{"formula": "rhombohedral CaCN2", "sg": "R-3m, No. 166", "case": "+1.6% isotropic strain within the (0001) plane", "xc": "DFT (PBE)", "volume [A^3/atom]": 15.2, "experimental value": "unstrained CaCN2 (R-3m): volume = 14.54 Å³/atom (diffraction)"}
{"formula": "cubic Pb3P2S8", "sg": "P213, No. 198", "xc": "r2SCAN+rVV10", "volume [A^3/atom]": 25.1}
{"formula": "CaCoH5", "sg": "Immm", "xc": "DFT (PBE)", "volume [A^3/atom]": 8.4}
{"formula": "LiV2F7", "sg": "C2221", "xc": "r2SCAN+rVV10", "volume [A^3/atom]": 10.8}
{"formula": "B2 CoAl", "sg": "Pm-3m", "case": "+1.6% biaxial strain in the (001) plane", "xc": "PET-OMat-S (machine-learned potential)", "volume [A^3/atom]": 11.8}
{"formula": "CsInBr3", "sg": "Fm-3m", "xc": "r2SCAN+rVV10", "volume [A^3/atom]": 37.0}
{"formula": "hexagonal PaIr3B2", "sg": "P6/mmm, No. 191", "xc": "r2SCAN meta-GGA", "volume [A^3/atom]": 13.6}
{"formula": "tetragonal Hf2SiO6", "sg": "I41/a, No. 88", "xc": "r2SCAN meta-GGA", "volume [A^3/atom]": 10.3}
{"formula": "orthorhombic ordered Sn0.25Si0.75", "sg": "Fmm2, No. 42", "xc": "DFT-LDA", "volume [A^3/atom]": 24.4}
{"formula": "tetragonal InAl2As3", "sg": "I-4m2, No. 119", "xc": "GFN1-xTB (tight binding)", "remark": "doubtful: it relaxed to a cell whose proportions differ from the given one's by over 8%", "volume [A^3/atom]": 23.0}
{"formula": "Yb2PtGe6", "sg": "Amm2", "xc": "r2SCAN meta-GGA", "volume [A^3/atom]": 20.2}
{"formula": "rhombohedral CdCSe3", "sg": "R-3c, No. 167", "xc": "r2SCAN meta-GGA", "volume [A^3/atom]": 23.6}
{"formula": "trigonal YAlN2", "sg": "P3m1, No. 156", "case": "+3% isotropic strain within the (0001) plane", "xc": "DFT-LDA", "volume [A^3/atom]": 14.0}
{"formula": "trigonal RhSn4", "sg": "P3121, No. 152", "xc": "r2SCAN meta-GGA", "volume [A^3/atom]": 23.3}
{"formula": "Li7B2", "sg": "P-3m1", "xc": "r2SCAN meta-GGA", "volume [A^3/atom]": 16.5}
{"formula": "tetragonal ordered Sc0.25Ga0.25Al0.5N", "sg": "P4mm, No. 99", "case": "uniaxial strain ε = +2% along [001]", "xc": "DFT (PBEsol)", "volume [A^3/atom]": 9.5}
{"formula": "monoclinic Sb2IBrF4", "sg": "Pm, No. 6", "xc": "r2SCAN+rVV10", "volume [A^3/atom]": 23.8}
{"formula": "rhombohedral BeB2N2", "sg": "R-3m, No. 166", "xc": "r2SCAN meta-GGA", "volume [A^3/atom]": 7.0}
{"formula": "Sc3Ni3As2S", "sg": "P-62m", "xc": "DFT (PBE)", "volume [A^3/atom]": 15.0}
{"formula": "B33 ZrNi", "sg": "Cmcm, No. 63", "xc": "DFT (PBE)", "volume [A^3/atom]": 16.8, "experimental value": "volume = 16.65 Å³/atom (diffraction)"}
{"formula": "tetragonal MgBe2B2C", "sg": "I4/mmm, No. 139", "xc": "r2SCAN meta-GGA", "volume [A^3/atom]": 9.3}
{"formula": "orthorhombic LiNiF3", "sg": "Pnma, No. 62", "xc": "r2SCAN meta-GGA", "volume [A^3/atom]": 9.9}
{"formula": "L12 Zr3Al", "case": "at 6 GPa", "xc": "PET-MAD-S 1.6 (machine-learned potential)", "volume [A^3/atom]": 19.9, "experimental value": "Zr3Al (Pm-3m) at ambient pressure: volume = 21.18 Å³/atom (diffraction)"}
{"formula": "orthorhombic LiN", "sg": "Immm, No. 71", "xc": "r2SCAN+rVV10", "volume [A^3/atom]": 8.9}